Simulation summary

HSE predicts that Li2SiAs2 [#19] has a calculated least direct gap of 2.00 eV. r²SCAN predicts that a neutral Al-on-In antisite in InAl3AsPSb2 [Pmm2] (32-atom cell) has a mean outward shift of the defect site's first shell of neighbours of -0.137 Å and a largest shift of a host atom of 0.138 Å. r²SCAN gives orthorhombic MgGeN2 an electronic permittivity by r2SCAN of 4.64. r²SCAN predicts that HfNi3Al2 [#194] has a formation energy of -0.65 eV/atom. GGA-PBE predicts that Mg3SiTe [#161] has a density of 2.98 g/cm³, an energy above competing phases of 140 meV/atom and a cohesive energy of 2.60 eV/atom. HSE06, changed by as much as spin-orbit coupling changes PBE's gives Mg2OsH6 [R-3] (gap: HSE06, wavelength: 532, thickness: 500) a calculated band gap with spin-orbit coupling of 4.53 eV. a hybrid's calculation of manganese's light (HSE06 ΔSCF on r2SCAN+U's structure, scaled to measurement) gives ordered Mg0.5Cd0.5Cl2 [#10] an energy of Mn²⁺'s emission of 1.88 eV. r²SCAN gives hcp Mg [P63/mmc] (+4.5% biaxial strain in the (10-10) plane) a lowest optical phonon at the zone centre (negative if imaginary) of 102.3 cm⁻¹, an electron-phonon coupling constant λ of 0.269 and an electrons' mean free path at 300 K of 24.47 nm. As measured, unstrained Mg (P63/mmc) has an electron–phonon coupling constant of 0.35. GGA-PBEsol predicts that CuAu-ordered GaP0.5As0.5 has an elastic Debye temperature of 377.1 K. GGA-PBE predicts that KNiIO6 [#149] has a density of 3.93 g/cm³ and a cohesive energy of 3.59 eV/atom. GGA-PBEsol gives LuO(OH) [Pnma] a density of 8.49 g/cm³. a learned potential, which relaxed it where DFT didn't gives Cs3NiO6 [#2] a volume, as a learned potential alone relaxes it of 22.43 Å³ per atom, a formation energy, as a learned potential alone relaxes it of -1.090 eV per atom and an energy above rivals, as a learned potential alone relaxes it of 28 meV per atom. r2SCAN+rVV10 predicts that PbF2 [Fm-3m] has a Poisson's ratio (Hill average) of 0.363, a longitudinal speed of sound in a polycrystal of 3.788 km/s, a transverse speed of sound in a polycrystal of 1.755 km/s and an elastic Debye temperature of 228.6 K. Experimentally, it has a Poisson's ratio of 0.33 (β), a longitudinal speed of sound of 3.431 km/s (fluorite, single crystal, 300 K, Hill average of single-crystal constants, ultrasonic pulse), a transverse speed of sound of 1.72 km/s (fluorite, polycrystal) and a Debye temperature of 219 K (cubic). SCC-DFTB (tight binding) gives cubic diamond (C) (at 16 gigapascals) a volume of 5.5 Å³/atom. Experiment gives C (Fd-3m) at ambient pressure a volume of 5.67 Å³/atom (293 K, diffraction). r²SCAN predicts that Co2SnSe3S [Cm] has a formation energy of -0.38 eV/atom. r²SCAN gives Lu2Te3 [#167] a calculated band gap of 1.43 eV. r²SCAN gives CaGaO(BO3) [#37] a formation energy of -2.71 eV/atom. GGA-PBE predicts that wurtzite MgTe (Cmc2₁ starting structure) has a static dielectric constant of 8.0. In the lab, MgTe (P63mc) shows a static permittivity of 6.1 (β, wurtzite). revPBE predicts that a sheet of WSSe (remark: doubtful) has an ionization energy of 5.58 eV. r²SCAN predicts that B2 ScAg [Pm-3m] has an electron-phonon coupling constant λ of 0.378 and an electrons' mean free path at 300 K of 5.467 nm. r²SCAN gives Tc2RuSi2 [#107] a density of 9.10 g/cm³, a cohesive energy of 6.03 eV/atom and a states at Fermi level of 0.591 per eV per atom. GGA-PBE gives KPdF3 [#62] a largest atomic moment of 0.93 μB, a magnetisation of 0.00 T and a lead of parallel spins over the best other order of -88 meV per magnetic atom. r²SCAN predicts that Zr5CuBi3 [P63/mcm] has a volume of 21.9 Å³/atom. When it is measured, the volume is 22.81 Å³/atom (293 K, diffraction). the RPA on formation and cohesion (on PBEsol's orbitals) gives Sc2MgGe2 [P4/mbm] a formation energy by the RPA of -0.74 eV per atom and a cohesive energy by the RPA of 3.92 eV per atom. GGA-PBEsol predicts that Ba2H3NSe6 [P-62m] has a formation energy of -0.50 eV/atom. r²SCAN predicts that BaCu2Sb2 [I4/mmm] has a share of sunlight that a flat surface absorbs of 51 %, a plasmonic quality −ε1/ε2 at 555 nm of 0.00, a reflectance at 555 nm of 50 %, a transmittance of daylight through a film 10 nm thick of 32 %, a contrast of the reflectance between polarisations at 555 nm of 20 points and a ratio of the second-greatest to the greatest of the three principal plasma energies of 1. AM05 predicts that Cs3BrI2 [#12] (at 3 gigapascals) has a volume of 38.8 Å³/atom. r2SCAN+rVV10 predicts that LiSrPo3 [#63] has a least plasma energy over polarisations of 0.06 eV, a share of sunlight that a flat surface absorbs of 39 %, a plasmonic quality −ε1/ε2 at 555 nm of 2.78, a reflectance at 555 nm of 69 %, a transmittance of daylight through a film 10 nm thick of 89 % and a contrast of the reflectance between polarisations at 555 nm of 68 points. r²SCAN gives K2Bi2Ta2WO12 [Pc] a formation energy of -2.40 eV/atom. r²SCAN predicts that Ca2LuNi9 [#166] has a formation energy of -0.21 eV/atom. r²SCAN gives ordered AuGa0.5Al0.5 [#11] a formation energy of -0.31 eV/atom. GGA-PBE gives CsCl-type IrGa a bulk modulus of 219 GPa.